Calculated properties

Task: estimate the DFT-LDA result for shandite-type Ni3Sn2S2 (space group R-3m) (uniaxial strain ∥ [0001]: -1.2%).
Answer: V/N 15.3 Å³/atom
Experimentally, unstrained Ni3Sn2S2 (R-3m) has a volume of 16.25 Å³/atom (diffraction).

Task: estimate the DFT (r2SCAN) result for GdLu3S6 (space group P21/m).
Answer: V/N 22.2 Å³/atom
When GdLu3S6 (P21/m) is measured, the volume is 22.55 Å³/atom (diffraction).

Task: estimate the DFT (r2SCAN) result for Be4 Mg1 S5 (space group I-4).
Answer: V/N 15.9 Å³/atom

Q: What does DFT (PBE) give for cubic calcium fluoride (under 8 GPa pressure)?
A: The V/N is 12.9 Å³/atom.
Experiment gives CaF2 (Fm-3m) at ambient pressure a volume of 13.59 Å³/atom (diffraction).